DFT results

With DFT-r2SCAN, we obtain for orthorhombic HfAsS (Immm) an ω$_{p}$ (E ∥ a) of 3.1 eV, a plasma energy ħω_p in the b direction of 1.1 eV and a plasma energy along the c axis of 0.85 eV.
With DFT-HSE06, we obtain for monoclinic MnIn$_{2}$Zr$_{2}$S$_{6}$ (C2/m) a theoretical minimum direct band gap of 1.74 eV.
Calculations on monoclinic Ta$_{4}$V$_{2}$C$_{3}$As$_{3}$ (C2/c) with DFT-r2SCAN yield an elastic modulus c$_{46}$ of 0.2 GPa.
Calculations on tetragonal NbRhPtCu (I$\bar{4}$m2) with SevenNet-0 (machine-learned potential) yield an elastic constant C$_{44}$ of 48.68 GPa, a polycrystalline Poisson's ratio ν (Hill average) of 0.413, a polycrystalline P-wave velocity of 4.444 km/s, a S-wave velocity of the polycrystalline material of 1.711 km/s and a Debye temperature Θ$_{D}$ from the average sound velocity of 234.7 K.
With rev-vdW-DF2, we obtain for rhombohedral boron nitride (at a pressure of 4.5 GPa) (remark: without LO-TO splitting) a top zone-centre optical mode of 1362 1/cm. In experiments on BN (rhombohedral, ABC stacking, R3m) at ambient pressure, the highest zone-centre phonon is 1366 cm⁻¹ (powder, Raman spectroscopy).
With mTASK, we obtain for hexagonal LiTaTe$_{2}$ (P6$_{3}$/mmc) a CBM effective mass of 0.43 m_e.
Calculations on Fdd2 Y3Ge5(010) on P42/mnm TiO2(100) with r2SCAN+rVV10 with HSE06 band edges (remark: this method failed a lab check: a barrier's change between two metals on one substrate) yield a Schottky barrier Φ$_{n}$ of 0.47 eV and a Schottky barrier Φ$_{p}$ of 2.90 eV.
Calculations on cubic phosphorus mononitride (PN) (P2$_{1}$3) with the learned potential PET-MAD, at its own relaxed structure and not DFT's yield a MLIP-relaxed volume of 11.47 Å3/atom, a formation energy from a machine learning potential at its own optimized geometries of 0.028 eV atom⁻¹ and a formation energy with respect to competing phases, with relaxations and energies from the same ML interatomic potential of 353 meV per atom.
Calculations on hole carriers in ilmenite-type magnesium metagermanate with r2SCAN with spin–orbit coupling yield a Seebeck coefficient α for a doping density of 1e+18/cm³ at 900 K of 912 μV/K, a Seebeck coefficient α for a doping density of 1e+19/cm³ at 900 K of 714 μV/K, a Seebeck coefficient α for a doping density of 1e+20/cm³ at 900 K of 516 μV/K and a Seebeck coefficient α for a doping density of 1e+21/cm³ at 900 K of 319 μV/K.
With r2SCAN+D3(BJ), we obtain for P4SeO7 (P-1) (at 4 GPa) (remark: doubtful) a CBM effective mass of 0.82 m_e.
With optB86b-vdW, we obtain for NiAg7 (I4/mmm) a volume of 16.3 Å3/atom.
Calculations on monoclinic Ta$_{6}$Nb$_{5}$ (C2/m) with DFT-r2SCAN yield an imaginary dielectric function ε$_{2}$ (interband only) at 3 eV of 18 and an imaginary dielectric function ε$_{2}$ (interband only) at 5 eV of 20.
With DFT-r2SCAN, we obtain for tetragonal Y$_{5}$PdAl$_{4}$ (P4/mmm) an imaginary dielectric function ε$_{2}$ (interband only) at 0.5 eV of 27, an imaginary dielectric function ε$_{2}$ (interband only) at 0.75 eV of 25, an imaginary dielectric function ε$_{2}$ (interband only) at 1 eV of 35, an imaginary dielectric function ε$_{2}$ (interband only) at 1.25 eV of 29, an imaginary dielectric function ε$_{2}$ (interband only) at 1.5 eV of 32 and an imaginary dielectric function ε$_{2}$ (interband only) at 2 eV of 26.
With r2SCAN+rVV10, we obtain for GeSb$_{2}$Te$_{4}$ (0001) covered by TaC (100) a shortest film–substrate distance of 3.08 angstrom.
With DFT-r2SCAN, we obtain for VAgAu2 (P4/mmm) a theoretical band gap with SOC of 0.00 eV.
Calculations on a random alloy of V0.5Fe1.5O3 (R-3c) with DFT-HSE06 yield a theoretical band-gap energy of 1.99 eV.